First-principles data

HSE06 hybrid DFT gives LaSbO4 in C2/c a calculated energy band gap of 4.16 eV.
r2SCAN meta-GGA predicts that monoclinic Fe2As2O7 in C2/m, No. 12 (remark: doubtful: it relaxed to a cell whose proportions differ from the given one's by over 8%) has a calculated energy band gap of 0.05 eV.
HSE03 gives Sn2GePb5 in Cmm2 (+3% biaxial strain in the (001) plane, other dimensions held) a calculated energy band gap of 0.00 eV.
QSGW gives tetragonal TiSiO4 (titanium orthosilicate) in I41/a, No. 88 (+4.5% uniaxial strain along [110]) a calculated energy band gap of 4.93 eV.
HSE06 hybrid DFT gives a random alloy of Cd0.75Pb0.25Se in P63mc (remark: The cell didn't keep the structure that is given, since its atoms moved up to 1.0 Å from their sites, so its values are those of a distorted form) a calculated energy band gap of 1.85 eV.
HSE06 hybrid DFT predicts that tetragonal Ga2SbP in I-42d, No. 122 has a calculated energy band gap of 1.60 eV.
HSE06 hybrid DFT predicts that monoclinic CsKUS3 in C2/c, No. 15 has a calculated energy band gap of 2.54 eV.
HSE06 hybrid DFT gives cubic Cs4PbCd3Cl12 in Im-3m, No. 229 a calculated energy band gap of 3.65 eV.
HSE06 hybrid DFT predicts that triclinic TiSn3F12 in P-1, No. 2 has a calculated energy band gap of 4.12 eV.
CAM-B3LYP gives chalcopyrite CuBS2 a calculated energy band gap of 5.75 eV. Measurements on it find an optical gap of 3.61 eV (at an unstated temperature, by diffuse reflectance, on a powder).
HSE12s+SOC predicts that Ti2NbSi2 in P4/mbm (-1.5% uniaxial strain along [110]) has a calculated energy band gap of 0.00 eV.
GLLB-SC gives wurtzite cadmium sulfide in P63mc, No. 186 (-1% uniaxial strain along [11-20]) a calculated energy band gap of 2.35 eV. Measurements on unstrained CdS (wurtzite, P63mc) find a band gap of 2.42 eV (at Γ).